Formula & Space group & System & measured & Theory & Remark & Result \\
\hline
CsCl-type thallium bromide & - & - & smallest direct gap 3.02 eV (CsCl structure, 4.2 K, X6+ to X6-) & PW91 & - & computed minimum direct band gap 1.948 eV \\
Au2GaAl3 & I-42d & - & - & r2SCAN meta-GGA & - & heat of formation -0.4 eV/atom \\
rutile hafnium oxide & #136 & - & HfO2 (monoclinic, P21/c): band gap 5.7 eV & r2SCAN+rVV10 & - & computed band gap Eg 4.5 eV \\
B2 PdCu & - & biaxially strained by +2.4% in the (001) plane & unstrained PdCu (Pm-3m): resistivity 5.48 μΩ cm (polycrystal, 295 K, resistometry) & DFT (PBEsol) & - & lowest zone-center optical phonon frequency (negative if imaginary) 207.0 1/cm; basal-plane resistivity due to electron-phonon scattering at 300 K 5.053 micro-ohm cm; ρph(300 K) along c 4.445 micro-ohm cm; electron-phonon coupling constant λ 0.121; electron mean free path λ (300 K) 27.32 nm \\
kieserite-type NiSeO4·H2O & - & - & - & r2SCAN+U & - & net spin moment 0.0 μB per atom \\
Sr2Bi & I4/mmm & on the lattice of Ca2Bi & - & DFT (PBEsol) & - & average nearest-neighbor distance 3.207 Å; average distance from the Sr site to its first coordination shell 3.534 Å \\
CaMg2Bi2 & #164 & - & volume 29.57 Å³/atom (173 K, diffraction) & PET-OMAD-S (machine-learned potential) & - & cell volume per atom 29 Å³/atom \\
GaBP2 & #115 & - & - & PET-OMAD-S (machine-learned potential) & - & cell volume per atom 15 Å³/atom \\
cadmium chloride & #166 & - & - & r2SCAN+rVV10 with independent particles and HSE06's gap & - & ion-clamped dielectric constant within the independent-particle approximation (IPA) 3.41; Abbe number Vd 38.0; polarization-dependent absorption edge shift 0.35 eV; theoretical maximum solar cell efficiency for a film 500 nm thick 0.0 %; absorption coefficient at 589 nm 0.00 per μm \\
indium monotelluride & #194 & - & InTe (P63/mmc): band gap 1.8 eV (film, 2 layers, scanning tunnelling spectroscopy) & rev-vdW-DF2 & - & computed minimum direct band gap 0.162 eV \\
CsLuPoTe & #24 & - & - & HSEsol & - & computed band gap Eg 2.7 eV \\
Sr–O center in Ga18In18N36 (layer thickness 5 nm) & - & - & - & VASP (HSE06 on PBE+U geometries) & - & defect level above the VBM 0.4000 eV; electron capture barrier height 0.283 eV \\
HfSiC2 & #156 & - & - & WC & - & cell volume per atom 13 Å³/atom \\
CeCo3Ni2 & P6/mmm & - & - & r2SCAN meta-GGA & - & density ρ 8.79 g/cc; atomisation energy per atom 4.72 eV/atom; N(EF) 1.01 per eV per atom \\
LiCr2O4 & #26 & double counting: fixed, kelvin: 600 & - & PBEsol+DMFT at 600 K with a fixed double counting & - & magnetic-ion contribution to the states at the poorer edge of the DMFT gap (0 if there is no gap or a wide band sets it) 0.0 % \\
YBiSe3 & #62 & - & - & HSE06 hybrid DFT & - & computed band gap Eg 1.8 eV \\
VAlO3 & #62 & - & - & DFT (PBEsol) & doubtful: the gap is so narrow that the bands may be crossed or inverted & computed band gap Eg 0.1 eV \\
ordered AlP0.5As0.5 & #115 & (001) plane strained biaxially by +2%, remaining dimensions unchanged & - & DFT (PBEsol) & - & effective mass of electrons 0.29 m_0 \\
WMoO4 & Cm & sheet, 2 layers & - & PBE+D3(BJ) & - & cleavage energy 0.5 J/m² \\
boron nitride & #187 & 2D form, number of layers: 5 & - & rev-vdW-DF2 & - & cleavage energy 0.4 J/m² \\
dysprosium iodide & #12 & - & DyI3 (R-3): formation enthalpy -601.2 kJ/mol (298 K) & rev-vdW-DF2 & - & heat of formation -1.4 eV/atom \\
SrCdClF3 & #129 & - & - & r2SCAN+rVV10 & - & net spin moment 0.0 μB per atom \\
Ti2O3 & C2/m & - & - & r2SCAN+U & - & net spin moment 0.0 μB per atom \\
Mg5BeN4 & Pm & - & - & r2SCAN meta-GGA & - & computed lowest direct bandgap 1.76 eV \\
thortveitite (scandium disilicate) & - & - & volume 11.47 Å³/atom (diffraction) & DFT (PBEsol) & - & cell volume per atom 12 Å³/atom \\
Gd2OsIr3 & #166 & - & - & r2SCAN meta-GGA & - & maximum local moment m_max 7.12 μB; spontaneous magnetization 1.42 T; absolute spin polarisation at the Fermi level 13 % \\
rhombohedral Sb & R-3m & +2% biaxial strain in the (0001) plane & unstrained Sb (R-3m): volume 30.14 Å³/atom (diffraction) & DFT (PBEsol) & - & cell volume per atom 30 Å³/atom \\
TlBiSe2 & R3m & - & - & r2SCAN+rVV10 & - & density ρ 7.98 g/cc; atomisation energy per atom 3.07 eV/atom \\
TiTa2V6 & P-3m1 & - & - & DFT (PBE) & - & density ρ 8.78 g/cc; energy relative to competing phases 33 meV per atom; atomisation energy per atom 6.02 eV/atom; N(EF) 2.02 per eV per atom \\
WMoTe4 & P-6m2 & -1.5% biaxial strain in the (0001) plane & - & rev-vdW-DF2 & - & computed minimum direct band gap 1.050 eV \\
yttrium orthoaluminate & #167 & biaxially strained by +0.5% in the (0001) plane & unstrained YAlO3 (Pnma): density 5.37 g/cm³ (298 K, Ce-activated) & DFT (PBEsol) & - & unit-cell edge length a 5.283 Å; c lattice constant 12.56 Å; density ρ 5.377 g/cc; average nearest-neighbor distance 1.962 Å; shortest center-to-vertex distance in the O coordination polyhedron 1.894 Å; maximum first-shell bond length around oxygen 1.894 Å \\
NbWMo2 & #225 & - & - & r2SCAN meta-GGA & - & near-Fermi-level density of states (DOS, window half-width ≈ 0.2 eV) 0.466 states/eV per atom; average electron speed at the Fermi level 7.310 10⁵ m/s; Voigt–Reuss–Hill shear modulus 117.5 GPa; VRH Young's modulus 306.6 GPa; C11 475.7 GPa; C12 154.5 GPa \\